Computed values

Formula	Space group	Case	experimental value	Functional	Remark	Volume [Å³/atom]
Ti2Mo2CN	I-4m2	-	-	MACE-MPA-0 (machine-learned potential)	-	13
orthorhombic lithium sulfide	Pnma	-	Li2S (Fm-3m): volume = 15.62 Å³/atom (diffraction)	r²SCANh	-	14
rhombohedral Al1 O3 Sb1	R-3	-	-	HSE06+D3	-	13
orthorhombic Rh1 Sb1	Pnma	-	volume = 18.26 Å³/atom (diffraction)	PBE	-	19
orthorhombic iodine monobromide	Cmcm	-	-	r2SCAN	-	40
RbAgBi2Se4	Cmc21	-	-	r²SCAN+rVV10	-	29
LiBaAu	P-6m2	-	-	PBE	-	29
PaIO6	R-3	-	-	PBEsol	-	16
rhombohedral Ag1 C1 N1 O1	R3m	-	-	LDA	-	13
baddeleyite-type niobium oxynitride	P2_1/c	-	volume = 10.65 Å³/atom (diffraction)	r²SCAN+D4	-	11
orthorhombic Ge4 Pd4 Tm3	Immm	-	volume = 18.25 Å³/atom (diffraction)	PBE	-	19
hcp potassium	-	-	K (Im-3m): volume = 72.23 Å³/atom (78 K, diffraction)	PBE+D4	doubtful: the cell may not be fully relaxed	73
tetragonal Ag1 Ru3	I4/mmm	-	-	PBEsol	-	14
orthorhombic In3 Li2 Mg1	Pmma	-	-	r2SCAN	-	21
tetragonal As2 B1 Ga1	P-4m2	ε_[110] = -3.6%, uniaxial	-	PET-MAD-S 1.6 (machine-learned potential)	-	18
half-Heusler ScNiSb	-	-	-	PBEsol	-	18